Calculated properties

According to MACE-MPA-0 (machine-learned potential), Ti2Ir3Ga [P4/mmm] has a volume of 14.8 Å³/atom.
At the r²SCAN level, La5As4Bi [R-3m] shows a volume of 31.1 Å³/atom.
According to LDA, B3P2Bi [P3m1] has a volume of 14.1 Å³/atom.
As measured, TmCd3 (Cmcm) has a volume of 22.60 Å³/atom (diffraction). According to SevenNet-l3i5 (machine-learned potential), TmCd3 [Pm-3m] has a volume of 23.6 Å³/atom.
At the r²SCAN level, Au6Zn8Sn [R-3] shows a volume of 17.9 Å³/atom.
At the PBEsol level, PbSi4O9 [C2] shows a volume of 11.1 Å³/atom.
At the r²SCAN level, H4Hg2N2BrCl [Pmm2] (-2.4% biaxial strain in the (001) plane) shows a volume of 15.8 Å³/atom.
As measured, InP (F-43m) has a volume of 25.27 Å³/atom (diffraction). At the SOGGA level, InP [I4/m] shows a volume of 20.6 Å³/atom.
At the r²SCAN level, Ca4Hf3Ta2N10 [C2/m] shows a volume of 13.2 Å³/atom.
At the r²SCAN level, MoWIr4In2 [P4/mmm] shows a volume of 15.9 Å³/atom.
At the r2SCAN+U level, Ti2VO5 [C2/c] shows a volume of 10.7 Å³/atom.
Measurements on C2N2Se3 (Pnma) at ambient pressure find a volume of 21.32 Å³/atom (125 K, diffraction). At the r2SCAN+D3(BJ) level, C2N2Se3 [Pnma] (at 3 GPa) shows a volume of 18.2 Å³/atom.
At the PET-MAD-S 1.6 (machine-learned potential) level, Ir7Ga [Fm-3m] shows a volume of 14.2 Å³/atom.
According to PBEsol, Ti5Pd [P4/mmm] (+0.8% uniaxial strain along [001]) has a volume of 16.1 Å³/atom.
At the r²SCAN level, Pu2Ir3Al [R-3m] shows a volume of 17.8 Å³/atom.
According to r2SCAN+rVV10, Na2LiNpBr6 [R3] has a volume of 29.4 Å³/atom.